Crystal & Symmetry & Theory & Remark & Estimated energy of Ce³⁺'s 5d-4f emission [eV] \\
\hline
GdLiK2H6 & Fm-3m, No. 225 & an estimate of Ce³⁺'s light (PBEsol ΔSCF and a learned potential's force constants, scaled to measurement) & in a strongly distorted host & 1.64 \\
AcKO2 & R-3m, No. 166 & an estimate of Ce³⁺'s light (PBEsol ΔSCF and a learned potential's force constants, scaled to measurement) & - & 2.46 \\
HfAl3ScY2CaO12 & Ibca, No. 73 & an estimate of Ce³⁺'s light (PBEsol ΔSCF and a learned potential's force constants, scaled to measurement) & - & 2.70 \\
CaSnN2 & R-3m & an estimate of Ce³⁺'s light (r²SCAN+U ΔSCF and a learned potential's force constants, scaled to measurement) & - & 1.81 \\
SrRb2Br4 & Cmce, No. 64 & an estimate of Ce³⁺'s light (r²SCAN+U ΔSCF and a learned potential's force constants, scaled to measurement) & in a strongly distorted host & 3.28 \\